First-principles data

## tetragonal CaIrPtGa2 (P4/nmm)
DFT-r2SCAN results
unscreened plasma frequency: 4.23 eV
Fermi-surface rms average of vF: 6.05 ×10⁵ m/s
ρ0 × λ: 17.4 ×10⁻¹⁶ Ω m²
ħω_p,min: 3.86 eV
maximum plasma frequency: 4.40 eV
product of bulk resistivity and mean free path (ρ0λ) along the optimal axis: 15.8 ×10⁻¹⁶ Ω m²

## orthorhombic Ca2Au3Ga (Pmm2)
DFT-PBEsol results
formation energy: -0.69 eV/atom

## rhombohedral Bi6O8S (R-3)
DFT-r2SCAN results
effective mass of electrons: 0.53 m_e

## trigonal Sr2La2O5 (P-3m1)
DFT-r2SCAN results
D_calc: 5.77 g cm⁻³
signed distance to the hull of all other phases (positive above): 30 meV/atom
cohesion energy: 6.19 eV/atom

## trigonal LaYAg2Pb2 (P3m1)
DFT-HSE06 results
bandgap calculated with spin–orbit coupling (SOC): 0.00 eV

## La2Ni4AgSi3 (P-4m2)
DFT-r2SCAN results
NN Ni–Si separation: 2.32 Å
NN Ni–Ag separation: 2.49 Å
NN La–Ni separation: 3.14 Å

## rhombohedral Lu2C3N6 (R32), +2.25% isotropic strain within the (10-10) plane
DFT-r2SCAN results
E_strained − E_unstrained: 8.686 meV/atom
mean biaxial stress (tension positive): 4.185 GPa

## monoclinic SnGeS3 (P2_1/c)
rev-vdW-DF2 results
cell volume per atom: 24.4 Å^3/atom
experiment: volume = 24.47 Å³/atom (diffraction)

## rhombohedral CrNi3S6 (R-3), lattice parameters set to CrMn3S6 values
N12 results
net magnetic moment μ: 0.15 Bohr magnetons per atom

## La2PdZnO6 (R-3)
MACE-MPA-0 (machine-learned potential) results
C11: 179.3 GPa
C12: 174.4 GPa
C13: 100.4 GPa
C33: 197.8 GPa
C44: 40.78 GPa

## tetragonal Rb2Na2SI2 (I4/mmm)
r2SCAN+rVV10 results
principal component of the electric field gradient at the iodine site: 1.33 ×10²¹ V/m²
electric field gradient asymmetry η at the iodine nucleus: 0.00
magnitude of CQ(I): 22.2 MHz
max. NQR freq. (I): 6.66 MHz

## triclinic ZnTlAlSe3Te (P1), biaxially strained by -1.5% in the (001) plane, cell otherwise fixed
DFT-r2SCAN results
lowest zone-center optical phonon frequency (negative if imaginary): 55.58 cm-1